Computed values

As measured, CuGaS2 (I-42d) has a volume of 18.75 Å³/atom (diffraction). With self-consistent phonons (a learned potential corrected by r²SCAN, on DFT's structure as the potential relaxed it when warm), we obtain for chalcopyrite copper gallium disulfide (CuGaS2) a SCPH phonon entropy Sph(300 K) from an ML potential with an r²SCAN correction of 117.6 J/(mol K), a SCPH lattice vibrational free energy at 300 K (r2SCAN-corrected machine-learned force field) of -5.2 meV per atom, a SCPH atomic volume at 300 K using an r2SCAN-corrected potential of 18.79 Å^3/atom and a vibrational anharmonicity σ at 300 K calculated by SCPH with an r2SCAN-corrected machine-learning force field of 0.251.
With self-consistent phonons (a learned potential corrected by r²SCAN+rVV10, on DFT's structure as the potential relaxed it when warm), we obtain for Sr3As4 in Fdd2, #43 (temperature: 300) a SCPH phonon entropy Sph(300 K) from an ML potential with an r²SCAN correction of 275.8 J/(mol K), a SCPH stabilisation temperature with a machine-learned force field corrected to the r2SCAN level of 0.0 K and a degree of anharmonicity σ at 300 K from SCPH with a machine-learned potential corrected to r2SCAN, neglecting zero-point vibrations of 0.21.
In the lab, CuInS2 (I-42d) shows a volume of 21.22 Å³/atom (diffraction). With self-consistent phonons (a learned potential corrected by r²SCAN, on DFT's structure as the potential relaxed it when warm), we obtain for chalcopyrite copper indium sulfide (CuInS2) a SCPH phonon entropy Sph(300 K) from an ML potential with an r²SCAN correction of 132.8 J/(mol K), a SCPH lattice vibrational free energy at 300 K (r2SCAN-corrected machine-learned force field) of -18.7 meV per atom, a SCPH atomic volume at 300 K using an r2SCAN-corrected potential of 21.42 Å^3/atom and a vibrational anharmonicity σ at 300 K calculated by SCPH with an r2SCAN-corrected machine-learning force field of 0.28.
With self-consistent phonons (a learned potential corrected by r²SCAN, on DFT's structure as the potential relaxed it when warm), we obtain for CaTaN2 in R-3m, #166 (temperature: 300) a SCPH phonon entropy Sph(300 K) from an ML potential with an r²SCAN correction of 78.8 J/(mol K), a SCPH stabilisation temperature with a machine-learned force field corrected to the r2SCAN level of 0.0 K and a degree of anharmonicity σ at 300 K from SCPH with a machine-learned potential corrected to r2SCAN, neglecting zero-point vibrations of 0.23.
Calculations on Sc2Ru12P7 in P-6, #174 (temperature: 300) with self-consistent phonons (a learned potential corrected by r²SCAN, on DFT's structure as the potential relaxed it when warm) yield a SCPH phonon entropy Sph(300 K) from an ML potential with an r²SCAN correction of 531 J/(mol K), a SCPH stabilisation temperature with a machine-learned force field corrected to the r2SCAN level of 0.0 K and a degree of anharmonicity σ at 300 K from SCPH with a machine-learned potential corrected to r2SCAN, neglecting zero-point vibrations of 0.16.
Measurements on PbS (Fm-3m) find a standard entropy of 91.3 J/(mol K) (cubic, 298 K). With self-consistent phonons (a learned potential corrected by r²SCAN, on DFT's structure as the potential relaxed it when warm), we obtain for rock-salt lead sulphide (PbS) (temperature: 300) a SCPH phonon entropy Sph(300 K) from an ML potential with an r²SCAN correction of 90.4 J/(mol K), a SCPH stabilisation temperature with a machine-learned force field corrected to the r2SCAN level of 0.0 K and a degree of anharmonicity σ at 300 K from SCPH with a machine-learned potential corrected to r2SCAN, neglecting zero-point vibrations of 0.37.
With self-consistent phonons (a learned potential corrected by r²SCAN+D4, on DFT's structure as the potential relaxed it when warm), we obtain for Mo7SiS16 in Cm, #8 (temperature: 300) a SCPH phonon entropy Sph(300 K) from an ML potential with an r²SCAN correction of 521 J/(mol K), a SCPH stabilisation temperature with a machine-learned force field corrected to the r2SCAN level of 0.0 K and a degree of anharmonicity σ at 300 K from SCPH with a machine-learned potential corrected to r2SCAN, neglecting zero-point vibrations of 0.15.
With self-consistent phonons (a learned potential corrected by r²SCAN, on DFT's structure as the potential relaxed it when warm), we obtain for Hf3GeO8 in I-42m, #121 (temperature: 300) a SCPH phonon entropy Sph(300 K) from an ML potential with an r²SCAN correction of 220 J/(mol K), a SCPH stabilisation temperature with a machine-learned force field corrected to the r2SCAN level of 0.0 K and a degree of anharmonicity σ at 300 K from SCPH with a machine-learned potential corrected to r2SCAN, neglecting zero-point vibrations of 0.18.
Calculations on Y2O2(O2) in C2/m (temperature: 300) with self-consistent phonons (a learned potential corrected by r²SCAN+rVV10, on DFT's structure as the potential relaxed it when warm) yield a SCPH phonon entropy Sph(300 K) from an ML potential with an r²SCAN correction of 111.6 J/(mol K), a SCPH stabilisation temperature with a machine-learned force field corrected to the r2SCAN level of 0.0 K and a degree of anharmonicity σ at 300 K from SCPH with a machine-learned potential corrected to r2SCAN, neglecting zero-point vibrations of 0.19.
With self-consistent phonons (a learned potential corrected by r²SCAN, on DFT's structure as the potential relaxed it when warm), we obtain for Sc2Ni in Fd-3m, #227 (temperature: 300) a SCPH phonon entropy Sph(300 K) from an ML potential with an r²SCAN correction of 100.5 J/(mol K) and a degree of anharmonicity σ at 300 K from SCPH with a machine-learned potential corrected to r2SCAN, neglecting zero-point vibrations of 0.23.
Calculations on HgGe3Si4As2 in C2, #5 with self-consistent phonons (a learned potential corrected by r²SCAN+rVV10, on DFT's structure as the potential relaxed it when warm) yield a SCPH phonon entropy Sph(300 K) from an ML potential with an r²SCAN correction of 293 J/(mol K), a SCPH lattice vibrational free energy at 300 K (r2SCAN-corrected machine-learned force field) of -3.7 meV per atom, a SCPH atomic volume at 300 K using an r2SCAN-corrected potential of 22.26 Å^3/atom and a degree of anharmonicity at 300 K (SCPH, machine-learned potential corrected to r2SCAN+rVV10) of 0.18.
With self-consistent phonons (a learned potential corrected by r²SCAN, on DFT's structure as the potential relaxed it when warm), we obtain for Ni7B3 in P6_3mc, #186 (temperature: 300) a SCPH phonon entropy Sph(300 K) from an ML potential with an r²SCAN correction of 224 J/(mol K), a SCPH stabilisation temperature with a machine-learned force field corrected to the r2SCAN level of 0.0 K and a degree of anharmonicity σ at 300 K from SCPH with a machine-learned potential corrected to r2SCAN, neglecting zero-point vibrations of 0.22.